Computed values

Compound & Symmetry & System & experiment & Theory & Result \\
\hline
LuPdAs & P-62m & - & - & r²SCAN & E_above_hull 27 meV atom⁻¹; cohesive energy (E_coh) 5.00 eV atom⁻¹; density of states at the Fermi level 0.11 per eV per atom; Sommerfeld constant without mass enhancement 0.75 mJ/(mol K²); ρ 10.73 g/cm³ \\
cubic VRuAs & F-43m & - & - & GGA-PBEsol & lowest Γ-point phonon frequency excluding acoustic modes (imaginary reported as negative) 214.6 cm⁻¹; average linear thermal expansion coefficient at 300 K 6.234 10⁻⁶/K; Gruneisen gamma at 300 K 1.566; C_P(T = 300 K) 68.70 J/(mol K); standard entropy at 298.15 K 81.51 J/(mol K) \\
La2Mg2Sb2N & I4/mmm & - & - & r²SCAN & E_above_hull 34 meV atom⁻¹; cohesive energy (E_coh) 4.19 eV atom⁻¹; density of states at the Fermi level 0.30 per eV per atom; Sommerfeld constant without mass enhancement 4.97 mJ/(mol K²); ρ 5.73 g/cm³; formation enthalpy with spin-orbit coupling -1.172 eV atom⁻¹ \\
tetragonal Ni4Rh & I4/mmm & - & - & r²SCAN & E_above_hull 30 meV atom⁻¹; cohesive energy (E_coh) 4.78 eV atom⁻¹; density of states at the Fermi level 1.11 per eV per atom; Sommerfeld constant without mass enhancement 13.10 mJ/(mol K²); ρ 9.90 g/cm³ \\
tetragonal SnPbTe2 & P4/mmm & - & - & GGA-PBEsol & average linear thermal expansion coefficient at 300 K 21.55 10⁻⁶/K; Gruneisen gamma at 300 K 2.421; C_P(T = 300 K) 103.24 J/(mol K); standard entropy at 298.15 K 211.48 J/(mol K) \\
cubic GdZn & Pm-3m & - & density 7.923 g/cm³ (CsCl type, powder, 302 K, X-ray diffraction) & r²SCAN & E_above_hull 0.0 meV atom⁻¹; cohesive energy (E_coh) 3.09 eV atom⁻¹; density of states at the Fermi level 0.61 per eV per atom; Sommerfeld constant without mass enhancement 2.86 mJ/(mol K²); ρ 8.03 g/cm³ \\
tetragonal ordered Sr0.5Ca0.5RuSi0.25Ge0.75 & I4mm & +0.8% (001) biaxial strain & - & PBEsol+DMFT & Sommerfeld parameter γ 2.592 mJ/(mol K²) \\
LiNbO3-type ZnTiO3 & - & - & - & r²SCAN & C_V,m at 50 K 11.5 J/(mol K); C_V,m at 100 K 37.0 J/(mol K); C_V,m at 200 K 76.0 J/(mol K); C_V,m at 298 K 96.0 J/(mol K); C_V,m at 600 K 116.0 J/(mol K); C_V,m at 1000 K 121.5 J/(mol K) \\
LaCoPN & P4/nmm & - & - & r²SCAN & E_above_hull 0.0 meV atom⁻¹; cohesive energy (E_coh) 5.48 eV atom⁻¹; density of states at the Fermi level 0.38 per eV per atom; Sommerfeld constant without mass enhancement 3.56 mJ/(mol K²); ρ 6.96 g/cm³ \\
tetragonal Cs2TlF4 & I4/mmm & - & - & r²SCAN & E_above_hull 73 meV atom⁻¹; cohesive energy (E_coh) 3.49 eV atom⁻¹; density of states at the Fermi level 0.16 per eV per atom; Sommerfeld constant without mass enhancement 2.66 mJ/(mol K²); ρ 5.53 g/cm³; formation enthalpy with spin-orbit coupling -2.477 eV atom⁻¹ \\
Nb2MoZn & P4/mmm & - & - & r²SCAN & E_above_hull 72 meV atom⁻¹; cohesive energy (E_coh) 5.08 eV atom⁻¹; density of states at the Fermi level 0.40 per eV per atom; Sommerfeld constant without mass enhancement 3.72 mJ/(mol K²); ρ 8.79 g/cm³ \\
Pd12Ag6Se & R-3 & - & - & r²SCAN & E_above_hull 47 meV atom⁻¹; cohesive energy (E_coh) 3.68 eV atom⁻¹; density of states at the Fermi level 0.78 per eV per atom; Sommerfeld constant without mass enhancement 34.8 mJ/(mol K²); ρ 11.14 g/cm³ \\
cubic Ta3Ag & Pm-3n & - & - & GGA-PBEsol & lowest Γ-point phonon frequency excluding acoustic modes (imaginary reported as negative) 76.06 cm⁻¹; average linear thermal expansion coefficient at 300 K 7.960 10⁻⁶/K; Gruneisen gamma at 300 K 2.006; C_P(T = 300 K) 101.56 J/(mol K); standard entropy at 298.15 K 166.80 J/(mol K) \\
monoclinic Tl3MnPu2Se6 & C2/m & - & - & r2SCAN+rVV10 & E_above_hull 19 meV atom⁻¹; cohesive energy (E_coh) 3.98 eV atom⁻¹; density of states at the Fermi level 0.27 per eV per atom; Sommerfeld constant without mass enhancement 7.8 mJ/(mol K²); ρ 8.10 g/cm³; formation enthalpy with spin-orbit coupling -1.099 eV atom⁻¹ \\
Pt3In7 phase & - & - & - & r²SCAN & ΔV/V on formation from the elements -6.64 %; enthalpy of formation from the elements -518 kJ/mol; energy relative to the lowest-energy decomposition products 10 kJ/mol; elastic modulus 134 GPa; B 104 GPa; isotropic shear modulus G 52 GPa \\
tetragonal Ti4CoPd & P4/mmm & - & - & PBEsol+DMFT & Sommerfeld parameter γ 19.056 mJ/(mol K²) \\
tetragonal Ni8Si & I4/mmm & - & - & r²SCAN & E_above_hull 27 meV atom⁻¹; cohesive energy (E_coh) 4.82 eV atom⁻¹; density of states at the Fermi level 0.82 per eV per atom; Sommerfeld constant without mass enhancement 17.37 mJ/(mol K²); ρ 8.77 g/cm³ \\
rhombohedral GeTe & R-3m & - & GeTe (R3m): cohesive energy 589 kJ/mol (heats of formation), Sommerfeld coefficient 1.32 mJ/(mol K²) (low-temperature calorimetry), density 6.19 g/cm³ (298 K), formation enthalpy -32.64 kJ/mol (298 K) & r2SCAN+rVV10 & E_above_hull 0.0 meV atom⁻¹; cohesive energy (E_coh) 3.35 eV atom⁻¹; density of states at the Fermi level 0.06 per eV per atom; Sommerfeld constant without mass enhancement 0.26 mJ/(mol K²); ρ 5.84 g/cm³; formation enthalpy with spin-orbit coupling -0.064 eV atom⁻¹ \\
tetragonal AgZn2MnSe4 & I-42m & - & - & r²SCAN & S_vib at 50 K 53.6 J/(mol K); S_vib at 100 K 129.6 J/(mol K); S_vib at 200 K 242.4 J/(mol K); S_vib at 298 K 316.8 J/(mol K); S_vib at 600 K 452.8 J/(mol K); S_vib at 1000 K 554.4 J/(mol K) \\
orthorhombic Ti4MnGa3 & Pmm2 & - & - & r²SCAN & E_above_hull 84 meV atom⁻¹; cohesive energy (E_coh) 4.18 eV atom⁻¹; density of states at the Fermi level 0.66 per eV per atom; Sommerfeld constant without mass enhancement 12.48 mJ/(mol K²); ρ 5.96 g/cm³ \\
tetragonal CoPt5Ni4 & P4/mmm & - & - & PBEsol+DMFT & Sommerfeld parameter γ 83.82 mJ/(mol K²) \\
hexagonal Cr2GeC & P63/mmc & double counting: fixed, bands: pbesol, kelvin: 600 & Cr2GeC (Cr2AlC type, P63/mmc): band gap 0 eV (a metal, no gap), Sommerfeld coefficient 25 mJ/(mol K²) (specific heat) & PBEsol+DMFT at 600 K with a fixed double counting, paramagnetic & E_g (DMFT, paramagnetic) 0.0 eV; m*/m_DFT from DMFT 1.39; Sommerfeld constant per formula unit calculated within DMFT 11.1 mJ/(mol K²); largest persistent on-site moment along one axis in the paramagnetic DMFT solution 0.43 Bohr magnetons; maximum DMFT instantaneous local moment √⟨m_z²⟩ 1.97 Bohr magnetons \\
MnAu8 & I4/mmm & - & - & r²SCAN & E_above_hull 11 meV atom⁻¹; cohesive energy (E_coh) 3.50 eV atom⁻¹; density of states at the Fermi level 0.33 per eV per atom; Sommerfeld constant without mass enhancement 7.11 mJ/(mol K²); ρ 17.37 g/cm³; formation enthalpy with spin-orbit coupling -0.103 eV atom⁻¹ \\
β-NiAl & - & - & heat capacity 45.9 J/(mol K) (300 K) & r2SCAN, quasi-harmonic to first order, at constant pressure, with the electrons' part, if any & r2SCAN-calculated heat capacity Cp at 300 K 45.8 J/(mol K) \\
tetragonal W4MoC4 & I4/m & lattice fixed to that of Ta4MoC4 & - & PBEsol+DMFT & Sommerfeld parameter γ 11.178 mJ/(mol K²) \\
hexagonal VSn2 & P6222 & - & - & r²SCAN & E_above_hull 225 meV atom⁻¹; cohesive energy (E_coh) 3.59 eV atom⁻¹; density of states at the Fermi level 0.73 per eV per atom; Sommerfeld constant without mass enhancement 5.13 mJ/(mol K²); ρ 7.71 g/cm³; formation enthalpy with spin-orbit coupling 0.142 eV atom⁻¹ \\
HfOsAs & P-62m & - & - & r²SCAN & E_above_hull 147 meV atom⁻¹; cohesive energy (E_coh) 6.40 eV atom⁻¹; density of states at the Fermi level 0.62 per eV per atom; Sommerfeld constant without mass enhancement 4.38 mJ/(mol K²); ρ 15.11 g/cm³; formation enthalpy with spin-orbit coupling -0.609 eV atom⁻¹ \\
cubic NiCu3 & Pm-3m & - & - & r²SCAN & C_V,m at 50 K 19.2 J/(mol K); C_V,m at 100 K 57.6 J/(mol K); C_V,m at 200 K 85.6 J/(mol K); C_V,m at 298 K 92.8 J/(mol K); C_V,m at 600 K 98.0 J/(mol K); C_V,m at 1000 K 99.2 J/(mol K) \\
RbCaAu2As2 & P-3m1 & - & - & r2SCAN, harmonic, at constant volume & harmonic heat capacity C_V at 298 K (r2SCAN) 145.2 J/(mol K) \\
orthorhombic Y12MgCo5 & Immm & - & - & r²SCAN & E_above_hull 7 meV atom⁻¹; cohesive energy (E_coh) 4.23 eV atom⁻¹; density of states at the Fermi level 0.76 per eV per atom; Sommerfeld constant without mass enhancement 32.4 mJ/(mol K²); ρ 5.05 g/cm³ \\
monoclinic Nb6C5O & C2/m & - & - & r²SCAN & E_above_hull 38 meV atom⁻¹; cohesive energy (E_coh) 7.53 eV atom⁻¹; density of states at the Fermi level 0.43 per eV per atom; Sommerfeld constant without mass enhancement 12.1 mJ/(mol K²); ρ 7.73 g/cm³ \\
monoclinic Cr2P4O13 & P21/c & - & - & r2SCAN+U & S_vib at 50 K 11 J/(mol K); S_vib at 100 K 53 J/(mol K); S_vib at 200 K 162 J/(mol K); S_vib at 298 K 264 J/(mol K); S_vib at 600 K 507 J/(mol K); S_vib at 1000 K 724 J/(mol K) \\